DFT results

compound	space group	case	measured	method	remark	result
trigonal CsNaOs2O8	P-3m1	-	-	r²SCAN	-	energy above hull 35 meV/atom; cohesive energy 4.73 eV/atom; density 4.33 g/cm³; formation energy with spin-orbit coupling -1.337 eV/atom
triclinic Cs4CuGe2O7	P-1	-	-	HSE	-	sizes of the largest moments within atomic spheres (Cu) 0.70 μB
monoclinic SrTeS2	C2/c	-	-	r²SCAN+rVV10	elastically unstable	elastic constant (C44) 4.6 GPa; elastic constant (C55) 14.3 GPa; elastic constant (C66) 21.8 GPa; elastic constant (C15) 12.3 GPa; elastic constant (C25) 3.6 GPa; elastic constant (C35) 9.9 GPa
orthorhombic nickel(II) molybdate	Cmcm	at 300 K	-	r²SCAN+U	-	lattice thermal conductivity 9.6 W/(m K); isotopically pure lattice thermal conductivity 9.8 W/(m K); lattice thermal conductivity in 100 nm grains 6.1 W/(m K); lattice thermal diffusivity 4.0 mm²/s; isochoric heat capacity 2.43 MJ/(m³ K); heat capacity weighted anharmonic linewidth percent of frequency 1.6
monoclinic ordered SnSe0.75S0.25	Pm	-	-	r²SCAN+rVV10	-	bulk over shear modulus 1.54; longitudinal sound speed 3.16 km/s; transverse sound speed 1.86 km/s; mean sound speed 2.06 km/s; Debye temperature 206 K; minimum lattice thermal conductivity 0.43 W/(m K)
Rb2PdF3Br	Amm2	-	-	r²SCAN	-	formation energy -2.15 eV/atom
rhombohedral ordered Ga0.5Al1.5O3	R-3	-	-	r²SCANh	without LO-TO splitting	highest zone-center phonon frequency 832 cm-1
trigonal potassium hexachlorotitanate(IV)	P-3m1	-	K2TiCl6 (Fm-3m): volume = 26.08 Å³/atom (diffraction)	r²SCAN+SOC	-	volume 26.2 Å³/atom
tetragonal ordered CaSe0.5S0.5	I-42d	-	-	r²SCAN+rVV10	-	density 2.43 g/cm³; energy above competing phases 354 meV/atom; cohesive energy 4.61 eV/atom
TiSn2Se6	C2/m	-	-	optB88-vdW	-	formation energy -0.54 eV/atom
ZnSe	P42/mnm	-	ZnSe (F-43m): volume = 22.55 Å³/atom (diffraction)	Stillinger-Weber (force field)	-	volume 25.2 Å³/atom
trigonal ScRu3Sn2 (10-10)	P-3m1	7.8 Å film	-	HSE	-	calculated band gap 0.00 eV
tetragonal La3GaO	P4/mmm	-	-	r²SCAN	-	mean Bader charge (La) 0.93 e; mean Bader charge (Ga) -1.34 e; mean Bader charge (O) -1.44 e
cubic strontium scandate	Fd-3m	-	-	r²SCAN	-	volume 14.2 Å³/atom
tetragonal Pt3RhCu2Al6	I4mm	-	-	GGA-PBEsol	-	lowest optical phonon at the zone centre (negative if imaginary) 47.41 cm⁻¹
BaSc4In5	P4/mmm	-	-	r²SCAN	-	shear modulus 22.1 GPa; Young's modulus 58.6 GPa; Poisson ratio 0.33; density 5.93 g/cm³; hydrostatic bulk modulus 56.7 GPa; universal anisotropy index 11